Computed values

Within r²SCAN+rVV10, C34H22S4 (C2/m) is found to have a ΔE_hull of 201 meV per atom, an E_coh of 5.35 eV per atom and a ρ_calc of 1.43 g/cc.
K5Hf2F13 (C2/m) was studied in r²SCAN shifted to the HSE06 gap, where its index of refraction at 589 nm almost perpendicular to the ab-plane equals 1.43, its index of refraction at 589 nm along a principal axis tilted 7° from a equals 1.43 and its refractive index for 589 nm light polarised parallel to the b-axis equals 1.44.
Within DFT-r2SCAN, La4O4S2Se (Amm2, #38) (temp. 300 K) is found to have a median velocity of phonons carrying heat along the worst-conducting direction of 1.9 km s⁻¹ and a median relaxation time of heat-carrying phonons along the lowest-κ direction of 27 ps.
AlGaN2 (P3m1, #156) was studied in evGW0 from r²SCAN, where its evGW0 direct band gap equals 4.88 eV.
Within DFT-r2SCAN, YNiRhGe2 (P4/nmm) is found to have an Y-4d N(EF) per eV per Y atom of 0.48, a Rh-4d N(EF) per eV per Rh atom of 0.27, a Ni-3d N(EF) per eV per Ni atom of 0.35, a Ge-4s N(EF) per eV per Ge atom of 0.035 and a Ge-4p N(EF) per eV per Ge atom of 0.20.
V5Mo2 (I4/mmm) was studied in DFT-PBEsol, where its density of electronic states g(E) within roughly 0.2 eV on either side of the Fermi level equals 1.210 states/eV per atom, its Hill shear modulus equals 54.28 GPa, its modulus of elasticity (Hill average) equals 150.5 GPa, its c11 equals 359.6 GPa, its c12 equals 139.0 GPa and its c13 equals 163.6 GPa.
Within DFT-r2SCAN, Nb2O10TiU (Fddd, #70) (temp. 300 K) is found to have a lattice thermal conductivity along the a axis of 3.2 W/(m·K), a lattice thermal conductivity along the b axis of 2.8 W/(m·K) and a κL along c of 2.1 W/(m·K).
Sb2Te3(0001) with a SiTe2(0001) overlayer was studied in r²SCAN+rVV10, where its shortest nearest-neighbour distance across the interface equals 3.74 Å and its potential step due to the interface dipole equals 0.15 eV.
LaPt2Y (Amm2, #38) was studied in DFT-r2SCAN, where its imaginary part of the interband dielectric function at 3 eV equals 14 and its imaginary part of the interband dielectric function at 5 eV equals 8.9.
A substitutional Sb impurity at the Ge site in Ge5Si11 (Cm, #8) (Wyckoff site 2a, x = 0.87, y = 0, z = 0.06) was studied in DFT-HSE06, where its (+/0) thermodynamic transition level above the valence band edge equals 1.02 eV and its (+/0) thermodynamic transition level below the conduction band edge equals 0.03 eV.
Within r²SCAN+rVV10, ZrNbO4 (C2/m) is found to have a ρ_calc of 5.85 g/cc, an E_hull (compound itself excluded from the hull) of 67 meV per atom and an E_coh of 7.28 eV per atom.
C2K2O6Rb (R-3m, #166) was studied in DFT-r2SCAN, where its DOS at EF equals 0.51 per eV per atom.
Within GLLB-SC, C3FN (P2_1/m, #11) (at p = 3 GPa) is found to have a calculated band-gap energy of 6.33 eV.
Within DFT-r2SCAN, Sc3Y2 (I4/mmm, #139) is found to have an incompressibility of 46 GPa.
CdCsO4RbZr (I-4, #82) was studied in DFT-PBEsol, where its cell volume per atom equals 20.9 Å^3/atom.
I41/amd LuVO4(100) on P21/m V2O5(001) was studied in r²SCAN+rVV10 with HSE06 band edges, where its VBO (LuVO4 − V2O5) equals 1.57 eV and its CBO (LuVO4 − V2O5) equals 3.16 eV.
Cu12AuGa3 (P4/mmm) was studied in DFT-r2SCAN, where its unscreened plasma frequency equals 7.35 eV, its root mean square (RMS) electron velocity on the Fermi surface equals 9.52 ×10⁵ m/s, its ρ0λ product equals 8.99 ×10⁻¹⁶ Ω m², its lowest Drude plasma frequency equals 6.88 eV, its ωp,max equals 7.57 eV and its ρλ along the most favorable axis equals 8.42 ×10⁻¹⁶ Ω m².
K5SiP3 (Pnma) was studied in r²SCAN+rVV10, where its ⟨q_Bader⟩(K) equals 0.75 e, its ⟨q_Bader⟩(Si) equals 1.70 e and its ⟨q_Bader⟩(P) equals -1.82 e.
Within DFT-r2SCAN, La2RhSn8 (P4/mmm) is found to have a density of states at the Fermi level with spin-orbit coupling of 0.34 per eV per atom.
Within r²SCAN+rVV10 with HSE06 band edges, a Ga-on-Sr antisite in AlGaSe5Sr2 (Cmc2_1, #36) (Wyckoff site 4a, x = 0, y = 0.12, z = 0.38) (remark: further charges may be stable) is found to have a (+/-) thermodynamic transition level above the valence band edge of 1.10 eV and a (+/-) thermodynamic transition level below the conduction band edge of 1.17 eV.
CaN2Si (I-42d, #122) was studied in DFT (LDA), where its cell volume per atom equals 11.6 Å^3/atom. In the lab, CaN2Si (Pbca) shows a volume of 12.11 Å³/atom (150 K, diffraction).
amorphous Fe77P16C7 was studied in DFT-r2SCAN (remark: a learned potential made the glass), where its cv (harmonic, 500 K) equals 0.488 J g⁻¹ K⁻¹ and its cv (harmonic, 600 K) equals 0.495 J g⁻¹ K⁻¹.
In(OH)3 (R-3) was studied in DFT-r2SCAN, where its cohesive energy equals 3.93 eV per atom.
Within r²SCAN+rVV10, AlAsO6Si (P4_2nm, #102) is found to have a ρ_calc of 4.93 g/cc and an E_coh of 5.67 eV per atom.